Calculated properties

[r²SCAN] CaFeO3 (calcium iron oxide) [#62] (remark: the magnetic order is undecided): largest local moment = 3.43 μB, magnetization = 0.00 T, spin polarization ratio at the Fermi energy (absolute value) = 0.00 %, energetic preference for ferromagnetism over the lowest-lying alternative ordering = -2 meV per magnetic atom [experiment: ordered moment = 3.5 μB (for Fe, the larger of two Fe moments, in a spiral model, at 15 K, by neutron diffraction, on a powder)]